DFT results

Q: What does SevenNet-0 (machine-learned potential) give for Hf₃Zr₂C₂N₃ [I4mm] (remark: without LO-TO splitting)?
A: The highest-frequency Γ mode without LO–TO splitting is 596 cm-1.

Q: What does DFT (r2SCAN) give for SrPbSO₆ [P312] (remark: without LO-TO splitting)?
A: The highest-frequency Γ mode without LO–TO splitting is 713 cm-1.

Q: What does DFT (r2SCAN) give for ordered Hf₀.₇₅Zr₀.₂₅O₂ [I4̄2m] ((001) biaxial strain, ε = +2%) (remark: without LO-TO splitting)?
A: The highest-frequency Γ mode without LO–TO splitting is 683 cm-1.

Task: estimate the SevenNet-0 (machine-learned potential) result for Sc2HfO [Cmmm] (remark: without LO-TO splitting).
Answer: highest-frequency Γ mode without LO–TO splitting 322 cm-1

Task: estimate the DFT (r2SCAN) result for MgSb2 [Pna21] (remark: without LO-TO splitting).
Answer: highest-frequency Γ mode without LO–TO splitting 269 cm-1

Q: What does DFT-PBEsol give for Nb₅Mo₄Fe [P4/mmm] (remark: without LO-TO splitting)?
A: The highest-frequency Γ mode without LO–TO splitting is 260 cm-1.

Q: What does Stillinger-Weber (force field) give for ordered Cd₀.₂Zn₀.₈Se₀.₈Te₀.₂ [R3m] (remark: without LO-TO splitting)?
A: The highest-frequency Γ mode without LO–TO splitting is 326 cm-1.

Task: estimate the MACE-MPA-0 (machine-learned potential) result for Ti₃Co₂NiSi₃ [P3m1] (remark: without LO-TO splitting).
Answer: highest-frequency Γ mode without LO–TO splitting 321 cm-1

Q: What does PET-MAD-S 1.6 (machine-learned potential) give for HgPbF₆ [R3̄] (remark: without LO-TO splitting)?
A: The highest-frequency Γ mode without LO–TO splitting is 520 cm-1.

Q: What does SG4 give for KTlI₂ [R3m] (uniaxial strain ε = +4.5% along [112̄0]) (remark: without LO-TO splitting)?
A: The highest-frequency Γ mode without LO–TO splitting is 102 cm-1.

Task: estimate the DFT-PBEsol result for NaCl-type InAs (uniaxial strain ε = -3% along [110]) (remark: without LO-TO splitting).
Answer: highest-frequency Γ mode without LO–TO splitting 132 cm-1
Experimentally, unstrained InAs (F-43m) has a highest zone-centre phonon of 214.8 cm⁻¹.

Q: What does DFT (r2SCAN) give for sodalite-type Ca₄Al₆O₁₃ (remark: without LO-TO splitting)?
A: The highest-frequency Γ mode without LO–TO splitting is 868 cm-1.

Task: estimate the DFT (r2SCAN) result for awaruite (Ni₃Fe) (uniaxial strain ε = -3% along [110]) (remark: without LO-TO splitting).
Answer: highest-frequency Γ mode without LO–TO splitting 316 cm-1

Q: What does DFT (r2SCAN) give for LaTiTaO₆ [P3̄1c] ((0001) biaxial strain, ε = +1%) (remark: without LO-TO splitting)?
A: The highest-frequency Γ mode without LO–TO splitting is 748 cm-1.

Task: estimate the MACE-MPA-0+D3(BJ) (machine-learned potential) result for K₃ScBr₆ [C2/m] (remark: without LO-TO splitting).
Answer: highest-frequency Γ mode without LO–TO splitting 231 cm-1

Q: What does PET-OMAD-S (machine-learned potential) give for BaAg₂S₂ [I4/mmm] (remark: without LO-TO splitting)?
A: The highest-frequency Γ mode without LO–TO splitting is 262 cm-1.